Computed values

Task: estimate the r2SCAN meta-GGA result for Cs2P4O11 in C2, monoclinic.
Answer: mean atomic volume 17.7 Å³ per atom

Q: What does DFT (PBE) give for Zr6VPb in Pm-3, cubic?
A: The largest atom-resolved magnetic moment is 1.53 μ_B, the magnetic polarization J is 0.00 T, the absolute spin polarisation at the Fermi level is 0.0 % and the min(E_non-FM) − EFM is -31 meV per magnetic atom.

Task: estimate the r²SCAN+rVV10 result for AgInGeSe4 in I-4.
Answer: crystal density 5.31 g/cm³, E_hull (compound itself excluded from the hull) 19 meV per atom and cohesive energy (E_coh) 3.37 eV/atom

Experiment gives AgBiI4 (alloy, Fd-3m) a smallest direct gap of 1.8 eV (film, UV-vis absorption).
Q: What does HSE06 hybrid DFT give for silver bismuth tetraiodide (AgBiI4) in P2/m, monoclinic?
A: The calculated minimum vertical gap between the valence and conduction bands is 2.11 eV.

Q: What does DFT (PBEsol) give for CaAuP in F-43m?
A: The softest optical mode frequency at q = 0 (negative if unstable) is 112.3 cm-1.

Task: estimate the r2SCAN meta-GGA result for CaLa2Si2Te2 in R-3m, rhombohedral.
Answer: total magnetic moment per atom 0.00 μ_B/atom

Q: What does r2SCAN meta-GGA give for PdAu2O4 in P4/m, tetragonal?
A: The crystal density is 8.61 g/cm³ and the cohesive energy (E_coh) is 3.48 eV/atom.

Task: estimate the PBE, for the best-conducting or the mean polarisation result for SrPtN in P4/mmm, tetragonal (wavelength: 633, thickness: 10).
Answer: energy ħω_pl of the lowest plasma resonance (highest-conductivity or mean polarisation) 3.70 eV and photon energy at which the interband ε2 reaches 1 for the best-conducting or the mean polarization 0.72 eV

Task: estimate the r2SCAN meta-GGA result for Mn8Co3Ni3Pt2 in Pm-3m.
Answer: crystal density 9.50 g/cm³, cohesive energy (E_coh) 4.44 eV/atom and DOS at EF 0.168 per eV per atom

Q: What does r²SCAN0 give for KH2PO3S in Cm, monoclinic?
A: The total magnetic moment per atom is 0.00 μ_B/atom.

When bulk SiO2 (quartz, P3121) is measured, the band gap is 9.0 eV (approximate).
Task: estimate the HSEsol result for the α-quartz silica(0001) surface (d_slab = 5.5 Å).
Answer: calculated VBM–CBM gap 5.01 eV

Q: What does r²SCAN+rVV10 give for thorium oxysulfide (ThOS) in P4/nmm, tetragonal?
A: The O p-orbital contribution to the top of the valence band is 14 %.